{"compound": "orthorhombic CdZn2S3", "space_group": "#44", "system": "(100) biaxial strain, ε = +0.5%", "method": "DFT (PBE)", "low-frequency dielectric constant": 9.9}
{"compound": "tetragonal LaAsO4", "space_group": "#141", "system": "at a pressure of 16 GPa", "method": "r2SCAN meta-GGA", "low-frequency dielectric constant": 9.4}
{"compound": "cubic CsCl", "space_group": "#221", "system": "(110) biaxial strain, ε = -3%", "method": "DFT (PBE)", "low-frequency dielectric constant": 9.2, "experiment": "unstrained CsCl (Pm-3m): static permittivity = 7.2 (table mostly at 300 K)"}
{"compound": "SrTiO3", "space_group": "Amm2", "system": "at 6 GPa", "method": "DFT (PBEsol)", "remark": "doubtful", "low-frequency dielectric constant": 316.0, "experiment": "SrTiO3 (Pm-3m) at ambient pressure: static permittivity = 320 (ceramic, at 50 Hz, zero-bias value, Schering bridge)"}
{"compound": "hexagonal MgZnO2", "space_group": "#187", "system": "-0.8% [0001] uniaxial strain", "method": "DFT (PBEsol)", "low-frequency dielectric constant": 10.5}
{"compound": "LiSbF6", "space_group": "R-3", "method": "r2SCAN meta-GGA", "low-frequency dielectric constant": 4.9}
{"compound": "trigonal Cu2ScGaO4", "space_group": "#164", "method": "DFT (PBEsol)", "low-frequency dielectric constant": 12.0}
{"compound": "orthorhombic GeZrO4", "space_group": "#65", "system": "+2% [010] uniaxial strain", "method": "DFT (PBEsol)", "low-frequency dielectric constant": 28.2}
{"compound": "Ba(SCN)2", "space_group": "Pmn21", "method": "r2SCAN meta-GGA", "low-frequency dielectric constant": 6.9}
{"compound": "orthorhombic K2O2", "space_group": "#64", "method": "r2SCAN+rVV10", "low-frequency dielectric constant": 5.4}
{"compound": "greenockite (CdS)", "method": "DFT (PBE)", "remark": "doubtful", "low-frequency dielectric constant": 10.0, "experiment": "static permittivity = 8.9 (hexagonal, single crystal)"}
{"compound": "trigonal TiS2", "space_group": "#164", "method": "r2SCAN meta-GGA", "low-frequency dielectric constant": 117.4, "experiment": "static permittivity = 80.1 (in the basal plane, lattice plus electronic part, without free carriers, infrared reflectivity)"}
{"compound": "NdAlO3 perovskite", "space_group": "#167", "method": "r2SCAN meta-GGA", "low-frequency dielectric constant": 23.5, "experiment": "static permittivity = 22 (powder, microwave permittivity)"}
{"compound": "monoclinic KN3", "space_group": "#12", "method": "r2SCAN meta-GGA", "low-frequency dielectric constant": 4.2, "experiment": "KN3 (I4/mcm): static permittivity = 6.9"}
{"compound": "monoclinic NaAs4O6Br", "space_group": "#12", "method": "r2SCAN+rVV10", "low-frequency dielectric constant": 14.2}
{"compound": "trigonal AlPaTiO6", "space_group": "#149", "method": "r2SCAN meta-GGA", "low-frequency dielectric constant": 31.8}
{"compound": "CsIBr2", "space_group": "R-3m", "method": "r2SCAN meta-GGA", "low-frequency dielectric constant": 8.2}
{"compound": "TaOI2", "space_group": "C2/m", "method": "r2SCAN+rVV10", "low-frequency dielectric constant": 20.1}
{"compound": "trigonal SnO2", "space_group": "#154", "method": "DFT (PBEsol)", "low-frequency dielectric constant": 8.5, "experiment": "SnO2 (P42/mnm): static permittivity = 12.5"}
{"compound": "HfSiO4", "space_group": "I41/amd", "method": "r2SCAN+rVV10", "low-frequency dielectric constant": 11.5, "experiment": "static permittivity = 9.71 (powder, LCR meter at 1 MHz)"}
{"compound": "rhombohedral LuCuS2", "space_group": "#160", "method": "r2SCAN meta-GGA", "low-frequency dielectric constant": 15.2}
{"compound": "CaCl2-type CaBr2", "space_group": "#58", "system": "-0.5% [010] uniaxial strain", "method": "DFT (PBEsol)", "low-frequency dielectric constant": 7.6}
{"compound": "ZrCl4", "space_group": "P2/c", "system": "-1.2% biaxial strain in the (010) plane", "method": "PBE+D3(BJ)", "low-frequency dielectric constant": 6.1}
{"compound": "tetragonal HoOCl", "space_group": "#129", "method": "r2SCAN+D4", "low-frequency dielectric constant": 15.1}
{"compound": "tetragonal Na2BaSnS4", "space_group": "#121", "method": "r2SCAN meta-GGA", "low-frequency dielectric constant": 10.7}
{"compound": "YBiO2Cl2", "space_group": "P21/m", "method": "r2SCAN+D4", "low-frequency dielectric constant": 16.9}
{"compound": "rutile GeO2", "method": "r2SCAN meta-GGA", "low-frequency dielectric constant": 13.0, "experiment": "static permittivity = 14.5 (single crystal, in the basal plane, infrared reflectance)"}
{"compound": "trigonal YScGaN3", "space_group": "#156", "method": "DFT (PBEsol)", "low-frequency dielectric constant": 50.4}
{"compound": "alpha-cristobalite SiO2", "space_group": "P41212", "system": "+1% biaxial strain in the (100) plane", "method": "DFT (PBEsol)", "low-frequency dielectric constant": 4.0, "experiment": "unstrained SiO2 (cristobalite, P41212): static permittivity = 3.81 (ceramic, microwave frequency)"}
{"compound": "cubic CdZnIn4O8", "space_group": "#216", "method": "DFT (PBEsol)", "remark": "doubtful", "low-frequency dielectric constant": 11.4}
{"compound": "hexagonal CdTe", "space_group": "#181", "method": "r2SCAN+rVV10", "low-frequency dielectric constant": 17.7, "experiment": "CdTe (zincblende, F-43m): static permittivity = 10.4 (300 K)"}
{"compound": "RbNa2BN2", "space_group": "I4/mmm", "method": "r2SCAN meta-GGA", "low-frequency dielectric constant": 8.9}